Calculated properties

Within PBEsol, VNbCN (P4/mmm, no. 123) is found to have a calculated band-gap energy of 0.0 eV.
La2Ni2Se (R-3m) was studied in r2SCAN+rVV10, where its maximum magnetic moment on an individual atom equals 0.29 μB, its magnetization equals 0.04 T, its magnitude of the spin polarization at the Fermi level equals 48 % and its FM stabilisation energy against the most favourable competing order equals 0.0 meV per magnetic atom.
Sr6GaGe (P-6) was studied in PBEsol with the coupling to phonons, where its Sommerfeld constant γ equals 11.70 mJ/(mol K²).
Within LDA, wurtzite cadmium sulfide is found to have a direction-averaged hole mass m_h (harmonic mean) of 0.294 m_e. Experimentally, it has a hole mass of 0.8 m_e (300 K).
Within PBE, Fe3Rh (Pm-3n, no. 223) is found to have a ΔE_f of 0.0 eV atom⁻¹.
Within PBE, HfNbC2 (P4/mmm, no. 123) (remark: without LO-TO splitting) is found to have a highest phonon wavenumber at q = 0 (without LO–TO splitting) of 608 cm⁻¹.
CaAl2Se4 (I-4, no. 82) was studied in PET-OMAD-S+D3(BJ) (machine-learned potential) (remark: without LO-TO splitting), where its highest phonon wavenumber at q = 0 (without LO–TO splitting) equals 388 cm⁻¹.
Within r2SCAN+rVV10, Ba2HgCdTe4 (P21/m) is found to have a ΔE_f of -1.2 eV atom⁻¹.
AgAuBr4 (I4/mcm, no. 140) was studied in HSE06, where its calculated band-gap energy equals 1.3 eV.
Sn2STe (Cm, no. 8) (uniaxial [100] strain of -3%) was studied in PW91, where its volume per atom equals 29 A^3/atom.
B2NAs (P-4m2, no. 115) was studied in HSE06, where its calculated band-gap energy equals 0.8 eV.
iron(II) molybdate (P-1, no. 2) was studied in r2SCAN+U, where its volume per atom equals 11 A^3/atom.
Within r²SCAN, Sr4Cd3Si5 (P-6m2) is found to have a mass per unit volume of 4.41 g/cm^3, a decomposition energy ΔE_d (compound minus competing phases) of 47 meV per atom, a cohesion energy of 3.20 eV atom⁻¹ and a total DOS at the Fermi energy of 0.23 per eV per atom.
AlB2-type YB2 (P6/mmm) was studied in r²SCAN (remark: without LO-TO splitting), where its highest phonon wavenumber at q = 0 (without LO–TO splitting) equals 613 cm⁻¹.
Within r²SCAN, Sr2ClF3 (P-3m1, no. 164) is found to have a total magnetic moment per atom of 0.0 μ_B/atom.
Au2PdIn (P3m1, no. 156) was studied in PBEsol, where its mass per unit volume equals 14.52 g/cm^3, its average nearest-neighbor distance equals 2.755 Å, its lattice parameter a equals 3.065 Å, its c-axis lattice parameter equals 8.651 Å and its average of the 12 shortest interatomic distances from the Pd site equals 2.903 Å.
InAlNSb (R3m, no. 160) was studied in r²SCAN, where its wavenumber of the lowest-lying optical phonon at the Brillouin zone centre (negative if imaginary) equals 69.48 cm⁻¹.
LaTh2 (P4/nmm, no. 129) was studied in r²SCAN, where its total magnetic moment per atom equals 0.0 μ_B/atom.
Within r²SCAN, NiAs-type SnCu (P63/mmc, no. 194) is found to have a ΔE_f of 0.0 eV atom⁻¹.
Within r²SCAN, copper zinc germanium selenide (P-42c, no. 112) is found to have a volume per atom of 22 A^3/atom. As measured, Cu2ZnGeSe4 (I-42m) has a volume of 21.73 Å³/atom (diffraction).
Li2CN2 (I4/mmm) was studied in LDA, where its wavenumber of the lowest-lying optical phonon at the Brillouin zone centre (negative if imaginary) equals 293.8 cm⁻¹.
AuGa2 (Fm-3m, no. 225) was studied in PBEsol, where its electronic DOS in a window of about ±0.2 eV centered on the Fermi energy equals 0.308 states/eV per atom, its Fermi velocity averaged over the Fermi surface equals 11.17 10⁵ m/s, its direction-averaged Drude plasma frequency equals 7.638 eV and its ρ × λ (directional average) equals 10.24 10⁻¹⁶ Ω m².
Within r2SCAN+rVV10, BiHfCl6 (P-1, no. 2) is found to have a volume per atom of 30 A^3/atom.
Within r²SCAN, NaTaSe2 (P63/mmc, no. 194) is found to have a ΔE_f of -1.1 eV atom⁻¹.
Within r²SCAN, KCeSe4 (P4/nbm, no. 125) is found to have a G of 19.9 GPa and a modulus of elasticity of 50 GPa.
Within r²SCAN, Ba2CaBr6 (P-62m, no. 189) is found to have an ion-clamped dielectric constant of 3.60, a lowest optic-mode frequency ω_opt,min of 60 cm⁻¹ and a maximum phonon frequency ω_max of 191 cm⁻¹.
Within PBEsol, ScCuS2 (P3m1, no. 156) is found to have a calculated minimum direct band gap of 1.487 eV. As measured, it has a smallest direct gap of 2.3 eV (optical absorption).
Within r2SCAN+rVV10, Hf2Se3S (P-3m1, no. 164) is found to have a total magnetic moment per atom of 0.0 μ_B/atom.
Pd2Be11 (R3m, no. 160) was studied in r²SCAN, where its root mean square Fermi velocity equals 5.94 10⁵ m/s.
YScP2O8 (I-4m2, no. 119) was studied in PBEsol, where its m_e* equals 3.04 m_e.
Within PBE, neutral interstitial H in Ge3Si13 (Cm, no. 8) (calculated in a cell of 32 atoms) is found to have a maximum host-atom displacement of 0.454 Å.
Within r2SCAN+D3(BJ), a nanosheet of iridium oxide (bilayer, 0° twist, O atop O) is found to have an electronic DOS in a window of about ±0.2 eV centered on the Fermi energy of 0.813 states/eV per atom and a bilayer binding energy of 0.247 J/m2.